Formula & Symmetry & System & experimental value & Theory & Result \\
\hline
orthorhombic Li$_3$MnAs$_2$ & Ibam & - & - & DFT-PBE & largest local moment 3.25 μ_B; magnetisation μ$_{0M}$ 0.00 T; Fermi-level spin polarization magnitude 0.0 %; energetic preference for ferromagnetism over the lowest-lying alternative ordering -103 meV per magnetic atom \\
tetragonal Hf$_2$NbIn & P4/mmm & - & - & the learned potential PET-MAD, at its own relaxed structure and not DFT's & mean atomic volume of the MLFF-optimized structure 20.86 Å3/atom; formation energy from a machine learning potential at its own optimized geometries -0.160 eV/atom; formation energy with respect to competing phases, with relaxations and energies from the same ML interatomic potential 14 meV atom⁻¹ \\
rhombohedral KSnI$_3$ & R3c & - & - & r2SCAN+rVV10 & formation energy -0.96 eV/atom \\
hexagonal PbNbS$_2$ & P6$_3$/mmc & - & - & r2SCAN, for the best-conducting or the mean polarisation & lowest plasmon energy (best-conducting or mean polarization) 18.74 eV \\
10^19.62 cm⁻³ Be-doped GaAs from growth at 400 °C and anion share 0.6 & - & - & - & r2SCAN & log10 of the free hole concentration p in cm⁻³ 19.62; μ − μ$_{sat}$ -0.200 eV \\
monoclinic Fe$_2$SbF$_3$ & C2 & - & - & a test of r2SCAN+U's magnetic order (no splitting calculated) & average altermagnetic spin splitting (HSE06) 0.000 eV \\
zircon-type LuPO$_4$ & - & at 3 GPa & LuPO4 (I41/amd) at ambient pressure: bulk modulus 169.3 GPa (Hill average of elastic constants measured by Brillouin scattering) & PET-OMAD-S (machine-learned potential) & bulk modulus K 109 GPa \\
trigonal Mn$_3$Ge$_2$Te$_5$ & P$\bar{3}$m1 & - & - & r2SCAN+rVV10 & hole effective mass in the heaviest direction 0.46 m_0; density of states effective mass of holes m$_{dh}$ 0.48 m_0; VB1–VB2 splitting at the VBM 0.25 eV; minimum splitting between the top two valence bands near the VBM 0.01 eV \\
H5As3O10 & P-1 & sheet, 2 layers & - & rev-vdW-DF2 & cleavage energy E$_{cl}$ 0.60 J/m^2 \\
tetragonal Cs$_3$OCl & I4/mcm & - & - & DFT-PBEsol & volumetric mass density 4.32 g/cc \\
trigonal HfSi$_3$C$_2$Ge$_2$ & P3m1 & at 4 GPa & - & PW91 & DOS near E$_F$ (about ±0.2 eV) 0.261 states/eV per atom \\
La4Ac2B2N7 & C2/m & wavelength: 633, thickness: 10 & - & r2SCAN+rVV10 & minimum plasma energy over polarizations 0.50 eV; spectral width of the transparent region above the lowest plasmon frequency 0.29 eV; 633 nm reflectivity 24 %; plasmonic figure of merit −ε′/ε″ at 633 nm 0.00; L* 57; a* 0.00 \\
tetragonal Tc$_2$BeB$_2$ & P4/mbm & - & - & DFT-r2SCAN & net spin moment 0.00 Bohr magnetons per atom \\
hexagonal Li$_5$P & P6/mmm & - & - & DFT-r2SCAN & maximum phonon frequency ω$_{max}$ at the Gamma point (no NAC) 485 1/cm; min. optical phonon freq. -73 1/cm \\
rhombohedral ScTiN$_2$ & R$\bar{3}$m & - & - & DFT-PBEsol & net spin moment 0.00 Bohr magnetons per atom \\
rhombohedral KPt$_2$Cu$_2$Sb$_2$ & R$\bar{3}$m & - & - & DFT-r2SCAN & current spin polarisation (positive for majority spin) 0.0 %; ħω_p (minimum over directions) 1.07 eV; ω$_p$ (maximum over directions) 5.41 eV; ρλ product 18.1 10⁻¹⁶ Ω m²; resistivity × electron MFP, best axis 12.5 10⁻¹⁶ Ω m²; ρ$_{0λ}$ along the worst transport axis 182.1 10⁻¹⁶ Ω m² \\
antiperovskite K$_3$AuO & - & -1.5% equibiaxial strain in (001), other strain components zero & - & DFT-PBEsol & strain energy E$_s$ 2.383 meV atom⁻¹; mean in-plane stress σ$_∥$ (positive = tensile) -0.905 GPa \\
ThGa2 & I41/amd & +1.6% biaxial strain in the (001) plane, other dimensions held & - & AM05 & strain energy E$_s$ 7.466 meV atom⁻¹; mean in-plane stress σ$_∥$ (positive = tensile) 3.558 GPa \\
trigonal SrCd$_2$Bi$_2$ & P$\bar{3}$m1 & - & - & DFT-r2SCAN & net spin moment 0.00 Bohr magnetons per atom \\
rhombohedral HgIn & R$\bar{3}$m & - & - & DFT-PBEsol & formation energy -0.04 eV/atom \\
RbTlMg3Te4 & P2 & - & - & DFT-HSE06 & calculated energy gap 2.41 eV \\
Cu4TiTe4 & P-43m & temperature: 300 & - & Boltzmann equation in r2SCAN & isotropic average of the lattice thermal conductivity at 300 K at the r2SCAN level 5 W/m·K; lowest directional κ$_L$ at 300 K (r2SCAN, phonon BTE) 5.01 W/m·K; ratio of largest to smallest principal lattice thermal conductivity at 300 K from the phonon Boltzmann equation at the r²SCAN level 1.00; ⟨Γ/ω⟩ (phonon BTE, r2SCAN, 300 K) 1.7 %; off-diagonal share of the lattice thermal conductivity at 300 K from r2SCAN Boltzmann transport 2 % \\
CrVO3 & R-3 & start: r²SCAN & - & G0W0@r2SCAN & spin splitting of the conduction band edge (r2SCAN+G0W0) 0.00 eV; VBM spin splitting from G0W0 with an r2SCAN starting point 0.00 eV \\
trigonal Mo$_2$S$_2$SeTe & P3m1 & - & - & DFT-HSE06 & calculated widest band gap in the vicinity of the Fermi level 0.750 eV; calculated energy separation between the highest filled and lowest empty states 0.750 eV \\